Calculated properties

Formula, Symmetry, System, Theory, Remark, Result, measured
Ir2Mg3La, #12, -, DFT-r2SCAN, -, number of electrons in occupied 5d states per La atom 2.3; band center ε_5d − EF of occupied La states -2.47 eV; number of electrons in occupied 4f states per La atom 0.2; band center ε_4f − EF of occupied La states -1.76 eV; number of electrons in occupied 5d states per Ir atom 8.5; band center ε_5d − EF of occupied Ir states -2.27 eV, -
Rb2PbO3, Cmc21, -, DFT-HSE06, -, calculated band gap Eg 2.74 eV, -
PtNb2Se4S2, #12, -, r²SCAN+rVV10, "metallic, and in good metals electrons carry most of the heat", "Pugh ratio (K/G) 1.76; speed of sound (longitudinal) 3.34 km/s; S-wave velocity VS 1.90 km/s; average speed of sound 2.11 km/s; Debye temperature 226 K; κph,min 0.51 W/(m K)", -
Al2GaN3, #71, uniaxial strain ∥ [010]: -0.8%, DFT-PBEsol, -, V/N 8.6 Å3/atom, -
SnCoF6, #148, -, PBEsol+U, without LO-TO splitting, highest-frequency Γ mode without LO–TO splitting 587 cm^-1, -
full-Heusler Co2FeGe, -, uniaxial strain ∥ [111]: -0.8%, DFT-PBEsol, without LO-TO splitting, highest-frequency Γ mode without LO–TO splitting 262 cm^-1, -
Na2S2O7, #2, -, DFT-r2SCAN, -, Frohlich constant for electrons 3.73; electron polaron binding energy 183 meV; polaron mass for electrons 1.3 mₑ; Fröhlich α (holes) 13.0; mean longitudinal optical phonon energy 47 meV, -
Bi2OSe2, #36, -, r²SCAN+rVV10, -, shear modulus 20.9 GPa; Young's modulus of elasticity 54.5 GPa; Poisson's coefficient ν 0.30; mass per unit volume 8.03 g/cm³; incompressibility K 45.4 GPa; universal elastic anisotropy (AU) 1.4, -
Li4GeV2SiO10, P-4m2, -, r²SCAN+U, -, conduction-band density-of-states effective mass 4.4 mₑ; effective DOS Nc (T = 300 K) 2.3e+20 cm^-3; gap to the next-higher conduction band in the same spin channel 0.00 eV; hole mass 46 mₑ; hole density-of-states effective mass 21 mₑ; 300 K effective density of valence-band states NV 2.4e+21 cm^-3, -
Ho3NSe3, #15, -, DFT-r2SCAN, -, elastic stiffness constant C44 32.4 GPa; elastic stiffness constant C55 27.8 GPa; elastic stiffness constant C66 40.4 GPa; elastic stiffness constant C15 -3.2 GPa; elastic stiffness constant C25 4.3 GPa; elastic stiffness constant C35 4.0 GPa, -
Ta4CaO11, #182, structure relaxed at the r²SCAN level, HISS, -, calculated band gap Eg 5.94 eV, band gap = 4.4 eV (powder)
HoAsO4, #141, "O self-interstitial, in the growth limit that most favours this defect", r²SCAN with HSE06 band edges, -, formation energy at the VBM for charge state +2 1.55 eV; formation energy at the VBM for charge state +1 1.88 eV; formation energy at the VBM for charge state 0 3.28 eV; formation energy at the VBM for charge state -1 6.38 eV; formation energy at the VBM for charge state -2 9.82 eV, -
PdErAsP, #129, -, DFT-r2SCAN, -, density of electronic states g(E) within roughly 0.4 eV on either side of the Fermi level 0.857 states/eV per atom; spin polarization P close to the Fermi level -25.51 %; maximum local spin moment 2.842 μB, -
Au2Pt2Ca5, #64, -, DFT-r2SCAN, -, L* value 78; colour parameter a* -5; b* 15; chroma in the CIE L*a*b* colour space 16, -
indium beta-alumina (Al11InO17), -, at T = 300 K, DFT-r2SCAN, -, 50% quantile of the κL-weighted phonon frequency distribution for a 100 nm grain size 160 cm^-1; 90% quantile of the κL-weighted phonon frequency distribution for a 100 nm grain size 353 cm^-1, -
Fe2CoGe, F-43m, -, DFT-r2SCAN, -, elastic stiffness constant C11 221 GPa; elastic stiffness constant C12 158 GPa; elastic stiffness constant C44 136 GPa, -
InNaRb2O3, #67, -, r²SCAN shifted to the HSE06 gap, -, n∞ 1.75; electronic dielectric constant 3.06; RI at 589 nm 1.80; static electronic birefringence 0.026; birefringence (λ = 589 nm) 0.030; constringence 17, -
OsCdAc2O8, #2, -, DFT-r2SCAN, -, calculated smallest direct gap 1.18 eV; calculated Eg (with SOC) 1.11 eV, -
AlZnHfSc, #99, -, DFT-r2SCAN, -, principal EFG component Vzz at the Sc site -0.35 ×10²¹ V/m²; EFG asymmetry parameter η at the Sc site 0.00; Sc NQCC (absolute value) 1.88 MHz; highest zero-field quadrupole resonance frequency of the Sc nuclei 0.402 MHz; principal EFG component Vzz at the Hf site 6.58 ×10²¹ V/m²; EFG asymmetry parameter η at the Hf site 0.00, -
InNaGeS3, #11, -, r²SCAN+rVV10, -, hole density-of-states effective mass 3.4 mₑ; 300 K effective density of valence-band states NV 1.5e+20 cm^-3; energy offset between the first and second valence bands 0.79 eV, -
CdPbF4, #123, -, DFT-r2SCAN, -, energy offset between the first and second valence bands 1.67 eV, -
VHfO4F, #12, valence-band holes, r²SCAN+SOC, "The holes are so heavy that they may hop rather than move in bands, which the calculation assumes", thermoelectric power at 300 K and a carrier density of 1e+18 cm⁻³ 783 μV/K; thermoelectric power at 300 K and a carrier density of 1e+19 cm⁻³ 585 μV/K; thermoelectric power at 300 K and a carrier density of 1e+20 cm⁻³ 386 μV/K; thermoelectric power at 300 K and a carrier density of 1e+21 cm⁻³ 185 μV/K, -
InPt6Zr, #123, -, DFT-r2SCAN, -, Zr 4d partial density of states at the Fermi level per eV per Zr atom 0.18; Pt 5d partial density of states at the Fermi level per eV per Pt atom 0.54; In 5s partial density of states at the Fermi level per eV per In atom 0.041; In 5p partial density of states at the Fermi level per eV per In atom 0.11, -
Mn2La3N6, #139, -, DFT-r2SCAN, -, intraband plasma frequency 2.64 eV; √⟨v_F²⟩ 3.21 ×10⁵ m/s; product of resistivity and mean free path 25.3 ×10⁻¹⁶ Ω m²; plasma frequency along the direction where it is lowest 0.27 eV; Drude plasma energy (maximum over directions) 3.23 eV; ρλ product along the best axis 17.0 ×10⁻¹⁶ Ω m², -